{"formula": "ScGd3O", "sg": "Pm-3m, No. 221", "xc": "HSE06", "remark": "not the ground state", "mean atomic volume [Å³ per atom]": 24.7}
{"formula": "Ga3AlSe6", "sg": "Cm, No. 8", "xc": "GGA-PBEsol", "mean atomic volume [Å³ per atom]": 27.4}
{"formula": "AlCuGeS4", "sg": "I-4, No. 82", "xc": "r2SCAN+D4", "mean atomic volume [Å³ per atom]": 19.8}
{"formula": "GaAuTi4C2", "sg": "P-6m2, No. 187", "xc": "GGA-PBEsol", "mean atomic volume [Å³ per atom]": 13.4}
{"formula": "W3NbNa2K2O12", "sg": "Pmm2, No. 25", "xc": "r²SCAN", "mean atomic volume [Å³ per atom]": 12.0}
{"formula": "Bi5HgNa6", "sg": "Cmmm, No. 65", "xc": "r²SCAN", "mean atomic volume [Å³ per atom]": 27.8}
{"formula": "Cs2CePu2Se6", "sg": "C2/m", "xc": "r2SCAN+rVV10", "mean atomic volume [Å³ per atom]": 36.0}
{"formula": "AlGaO3", "sg": "C2/c", "case": "+0.8% biaxial strain in the (001) plane", "xc": "GGA-PBEsol", "mean atomic volume [Å³ per atom]": 9.9}
{"formula": "Ga3Cu2Y", "sg": "P6/mmm, No. 191", "xc": "r²SCAN", "mean atomic volume [Å³ per atom]": 16.1}
{"formula": "Al3Y2Si2", "sg": "C2/m, No. 12", "xc": "GGA-PBEsol", "mean atomic volume [Å³ per atom]": 18.7, "observed": "volume = 19.11 Å³/atom (293 K, diffraction)"}
{"formula": "ZnPtNiLa", "sg": "R3m, No. 160", "xc": "r²SCAN", "mean atomic volume [Å³ per atom]": 19.6}
{"formula": "AlCo2Si", "sg": "P4/mmm, No. 123", "xc": "r²SCAN", "mean atomic volume [Å³ per atom]": 10.8}
{"formula": "CdGe4As2", "sg": "I41/amd, No. 141", "xc": "r²SCAN", "mean atomic volume [Å³ per atom]": 24.4}
{"formula": "Ti6NiPt", "sg": "Pm-3", "xc": "r²SCAN", "mean atomic volume [Å³ per atom]": 15.4}
{"formula": "CuMnO2", "sg": "C2/m", "xc": "AM05", "mean atomic volume [Å³ per atom]": 11.2, "observed": "volume = 11.38 Å³/atom (diffraction)"}
{"formula": "stannite CdCu2GeTe4", "case": "(001) plane strained biaxially by +2.4%", "xc": "HSE06", "mean atomic volume [Å³ per atom]": 29.4}
{"formula": "TaGeP", "sg": "P4/nmm, No. 129", "xc": "HISS", "mean atomic volume [Å³ per atom]": 15.6}
{"formula": "Sr2H4F13P", "sg": "P4122, No. 91", "xc": "r²SCAN", "mean atomic volume [Å³ per atom]": 12.2, "observed": "volume = 12.18 Å³/atom (diffraction)"}
{"formula": "PtSnO4", "sg": "C2/m", "xc": "r2SCAN+rVV10", "mean atomic volume [Å³ per atom]": 12.0}
{"formula": "RuIrTaSe6", "sg": "Pmn21", "xc": "r2SCAN+rVV10", "mean atomic volume [Å³ per atom]": 21.4}
{"formula": "Sc6Ir5", "sg": "Immm", "xc": "r²SCAN", "mean atomic volume [Å³ per atom]": 17.8}
{"formula": "Pb3PdBa", "sg": "I4mm, No. 107", "xc": "GGA-PBEsol", "mean atomic volume [Å³ per atom]": 29.1}
{"formula": "Cu3MnSc2", "sg": "P63/mmc, No. 194", "xc": "r²SCAN", "mean atomic volume [Å³ per atom]": 15.4}
{"formula": "CuAgYMg", "sg": "F-43m, No. 216", "xc": "LDA", "mean atomic volume [Å³ per atom]": 18.3}